Calculated properties

rocksalt MgS (Fm-3m) by DFT-LDA → average ε$_{∞}$ 5.597, mean coefficient of linear thermal expansion at T = 300 K 14.29 ×10⁻⁶ K⁻¹, mode-averaged Grüneisen parameter at T = 300 K 1.621, heat capacity at constant pressure (300 K) 45.72 J/(mol K), S(298.15 K) 49.48 J/(mol K), direction-averaged n(0) 2.366 [experiment: electronic permittivity = 5.11 (rock-salt), linear thermal expansion coefficient = 14.6 10⁻⁶/K (cubic), heat capacity = 10.887 cal/(mol K) (298 K), standard entropy = 50.33 J/(mol K) (298.15 K), refractive index = 2.271 (B1, at 589 nm)]
lanthanum lutetium vanadium oxide LaLuV$_{2}$O$_{8}$ (I-4m2) by GGA-PBEsol → average ε$_{∞}$ 4.396, mean coefficient of linear thermal expansion at T = 300 K 3.581 ×10⁻⁶ K⁻¹, mode-averaged Grüneisen parameter at T = 300 K 0.597, heat capacity at constant pressure (300 K) 226.7 J/(mol K), S(298.15 K) 253.8 J/(mol K), direction-averaged n(0) 2.097
barium lead fluoride BaPb$_{3}$F$_{8}$ (Pm-3m) by GGA-PBEsol → average ε$_{∞}$ 3.133, heat capacity at constant pressure (300 K) 299.6 J/(mol K), S(298.15 K) 430.9 J/(mol K), direction-averaged n(0) 1.770, extraordinary minus ordinary refractive index 0.000
ordered Na$_{1.25}$Li$_{0.75}$Te (P-43m) by GGA-PBEsol → average ε$_{∞}$ 4.594, mean coefficient of linear thermal expansion at T = 300 K 28.05 ×10⁻⁶ K⁻¹, mode-averaged Grüneisen parameter at T = 300 K 1.355, heat capacity at constant pressure (300 K) 73.83 J/(mol K), S(298.15 K) 114.81 J/(mol K), direction-averaged n(0) 2.143
rock-salt BaS (Fm-3m), at 0.5 GPa by GGA-PBEsol → average ε$_{∞}$ 5.027, mean coefficient of linear thermal expansion at T = 300 K 12.10 ×10⁻⁶ K⁻¹, mode-averaged Grüneisen parameter at T = 300 K 1.399, heat capacity at constant pressure (300 K) 48.74 J/(mol K), S(298.15 K) 78.30 J/(mol K), direction-averaged n(0) 2.242 [experiment: BaS (Fm-3m) at ambient pressure: heat capacity = 49.4 J/(mol K) (298.15 K, evaluated compilation), standard entropy = 78.2 J/(mol K) (298.15 K, evaluated compilation), refractive index = 2.155 (at 589 nm); BaS (cubic, Fm-3m) at ambient pressure: linear thermal expansion coefficient = 12 10⁻⁶/K (298 to 1273 K); BaS (rock-salt, Fm-3m) at ambient pressure: electronic permittivity = 4.5]
lithium silver bromide LiAg$_{3}$Br$_{4}$ (Pm-3m) by GGA-PBEsol → average ε$_{∞}$ 5.766, mean coefficient of linear thermal expansion at T = 300 K 31.31 ×10⁻⁶ K⁻¹, mode-averaged Grüneisen parameter at T = 300 K 2.436, heat capacity at constant pressure (300 K) 209.36 J/(mol K), S(298.15 K) 394.16 J/(mol K), direction-averaged n(0) 2.401
ordered Ba$_{0.25}$Sr$_{0.75}$F$_{2}$ (Pm-3m) by GGA-PBEsol → average ε$_{∞}$ 2.321, mean coefficient of linear thermal expansion at T = 300 K 18.21 ×10⁻⁶ K⁻¹, mode-averaged Grüneisen parameter at T = 300 K 1.703, heat capacity at constant pressure (300 K) 70.41 J/(mol K), S(298.15 K) 85.83 J/(mol K), direction-averaged n(0) 1.523
ordered LiAl$_{0.5}$Ga$_{0.5}$Te$_{2}$ (I-4) by GGA-PBEsol → average ε$_{∞}$ 6.936, mean coefficient of linear thermal expansion at T = 300 K 8.983 ×10⁻⁶ K⁻¹, mode-averaged Grüneisen parameter at T = 300 K 0.616, heat capacity at constant pressure (300 K) 92.40 J/(mol K), S(298.15 K) 148.28 J/(mol K), direction-averaged n(0) 2.634
ordered CaTe$_{0.25}$S$_{0.75}$ (Pm-3m) by GGA-PBEsol → average ε$_{∞}$ 5.668, mean coefficient of linear thermal expansion at T = 300 K 16.26 ×10⁻⁶ K⁻¹, mode-averaged Grüneisen parameter at T = 300 K 1.664, heat capacity at constant pressure (300 K) 48.10 J/(mol K), S(298.15 K) 65.18 J/(mol K), direction-averaged n(0) 2.381
ordered RbI$_{0.25}$Br$_{0.75}$ (Pm-3m) by GGA-PBEsol → average ε$_{∞}$ 2.653, mean coefficient of linear thermal expansion at T = 300 K 42.62 ×10⁻⁶ K⁻¹, mode-averaged Grüneisen parameter at T = 300 K 1.710, heat capacity at constant pressure (300 K) 52.70 J/(mol K), S(298.15 K) 112.30 J/(mol K), direction-averaged n(0) 1.629
cesium rubidium iodide CsRb$_{2}$I$_{3}$ (P-3m1) by GGA-PBEsol → average ε$_{∞}$ 3.409, mean coefficient of linear thermal expansion at T = 300 K 54.20 ×10⁻⁶ K⁻¹, mode-averaged Grüneisen parameter at T = 300 K 2.269, heat capacity at constant pressure (300 K) 165.24 J/(mol K), S(298.15 K) 360.06 J/(mol K), direction-averaged n(0) 1.847
ordered KLiTe$_{0.25}$S$_{0.75}$ (I4mm) by GGA-PBEsol → average ε$_{∞}$ 3.981, mean coefficient of linear thermal expansion at T = 300 K 29.44 ×10⁻⁶ K⁻¹, mode-averaged Grüneisen parameter at T = 300 K 1.400, heat capacity at constant pressure (300 K) 71.19 J/(mol K), S(298.15 K) 96.09 J/(mol K), direction-averaged n(0) 1.995